First-principles data

## yttrium(III) fluoride in #176, Cu at an interstitial site, in the growth that favours it most
r²SCAN with HSE06 band edges results
remark: further charges may be stable
defect formation energy E^f for a mid-gap Fermi level: 1.53 eV

## Pt$_{2}$NiSi in #69
r2SCAN meta-GGA results
calculated density: 14.87 g/cm^3
average nearest-neighbor distance: 2.425 Å
cell parameter a: 7.282 Å
unit cell dimension b: 7.535 Å
length of lattice vector c: 7.764 Å
mean distance between the silicon site and the 12 closest atoms: 2.677 Å

## lithium orthotellurate in #148
r2SCAN meta-GGA results
mean atomic volume: 9.6 Å3/atom
lab value: volume = 9.70 Å³/atom (diffraction)

## Tl$_{2}$YBiS$_{4}$ in #10
r²SCAN+rVV10 results
calculated minimum direct energy gap: 1.47 eV
calculated SOC-corrected band gap: 0.54 eV

## TiVO$_{4}$ in #20
r²SCAN+U results
magnetization M: 0.17 μ_B/atom

## Sc$_{3}$Ni$_{4}$Si$_{4}$ in #71
r2SCAN meta-GGA results
electron–phonon coupling constant λ: 0.26
share of the total EPC constant due to the three lowest-frequency phonon branches: 15 %
superconducting transition temperature: 0.00 K
superconducting critical temperature T$_{c}$ (anisotropic calculation): 0.00 K
electronic heat capacity coefficient renormalised by electron-phonon coupling: 13 mJ/(K² mol of formula units)
D(E$_{F}$) including both spins: 0.41 per eV per atom

## aluminium monoselenide in #225
r2SCAN meta-GGA results
electronic density of states near the Fermi level (within about 0.2 eV): 0.436 states/eV per atom
⟨v$_{F}$⟩: 8.575 10⁵ m/s

## Li$_{2}$Hg(HF$_{2}$)F$_{4}$ in #12
r2SCAN meta-GGA results
Néel temperature: 44 K
mean-field transition temperature T$_{MF}$: 103 K
T$_{CW}$: -103 K
magnon energy bandwidth: 53 meV
speed of the fastest magnons: 41 km/s

## CuBe$_{2}$GaS$_{4}$ in #121
r2SCAN meta-GGA results
maximum longitudinal piezoelectric coefficient e$_{33}$*: 0.12 C/m²
maximum d$_{33}$ over all directions: 0.9 pC/N
highest shear-mode piezoelectric charge coefficient: 2.0 pC/N
magnitude of d$_{h}$: 0.0 pC/N
maximum g$_{33}$ over all directions: 12.0 mV m/N
maximum k_t²: 0.1 %

## La$_{2}$Mg$_{4}$CoCu in #38, (102) surface plane, outermost layer a half-occupied layer of La, subsurface La and Mg
r2SCAN meta-GGA results
work function φ: 2.65 eV

## Hf2N in Pnnm
the bands' velocities (r²SCAN, with PBEsol's spin-orbit correction) results
plasma frequency ω$_{p}$ (r²SCAN, with any spin-orbit correction): 3.90 eV

## Sr3Pd6Sb5 in Pmmn
r2SCAN meta-GGA results
mean atoms-in-molecules (AIM) basin volume for Sr: 18.8 Å³
mean atoms-in-molecules (AIM) basin volume for Pd: 21.9 Å³
mean atoms-in-molecules (AIM) basin volume for Sb: 27.2 Å³

## Ti$_{2}$VAuN in #123
r2SCAN meta-GGA results
mean atomic volume: 13.6 Å3/atom

## Sr$_{12}$Ag$_{6}$Al in #204
r2SCAN meta-GGA results
number of electrons outside the atoms per formula unit: 1.06

## ZrFe$_{4}$Si$_{2}$ in #136, (001) surface plane, 3.7 Å film
DFT (PBEsol) results
magnetization M: 1.12 μ_B/atom

## α-elemental nitrogen in #205, at 3 GPa
HSE06+D3 results
remark: doubtful: the result may have an error that comes from the set-up or the analysis
minimum optical phonon frequency ω$_{min}$ at the Γ point (imaginary modes negative): 23.71 1/cm

## cubic BaTe(100) on top of tetragonal Ca$_{4}$As$_{2}$O(001)
r²SCAN+rVV10 results
work of separation: 0.45 J m⁻²
shortest interatomic distance across the interface: 3.29 Å
interface dipole potential: -0.06 eV

## Ag2AuAsTe4 in P2/m
r²SCAN+rVV10 results
bulk modulus K: 52 GPa

## FrMnF$_{3}$ in #166
r²SCAN+U results
energy above the convex hull: 9 meV/atom
calculated density: 6.01 g/cm^3
ΔH$_{f}$ (incl. SOC): -2.963 eV atom⁻¹

## FeIrGa in P-62m
DFT (PBEsol) results
electronic density of states near the Fermi level (within about 0.2 eV): 0.583 states/eV per atom
spin polarisation near the Fermi level: -21.00 %
G$_{H}$: 67.81 GPa
Hill Young's modulus E$_{H}$: 182.9 GPa
C11: 337.4 GPa
C12: 212.8 GPa

## ordered In$_{0.75}$Al$_{0.25}$As$_{0.5}$Sb$_{0.25}$P$_{0.25}$ in #8
DFT-LDA results
maximum phonon frequency at Γ (simulation cell): 368.2 1/cm

## Cd$_{6}$TeSe$_{5}$ in #157
r2SCAN meta-GGA results
reciprocal of the direction-averaged inverse hole effective mass: 0.269 m_e
maximum phonon frequency at Γ (simulation cell): 187.8 1/cm
formation energy referenced to the P63mc phases of CdSe and CdTe: 5.407 meV/atom

## tetragonal BaHBr(001) on top of orthorhombic Te$_{2}$SO$_{7}$(110), fit 3
r²SCAN+rVV10 results
work of separation: 0.297 J m⁻²
shortest interatomic distance across the interface: 2.82 Å
interface dipole potential: 0.267 eV

## CaCd$_{4}$In in #191
r2SCAN meta-GGA results
magnetization M: 0.00 μ_B/atom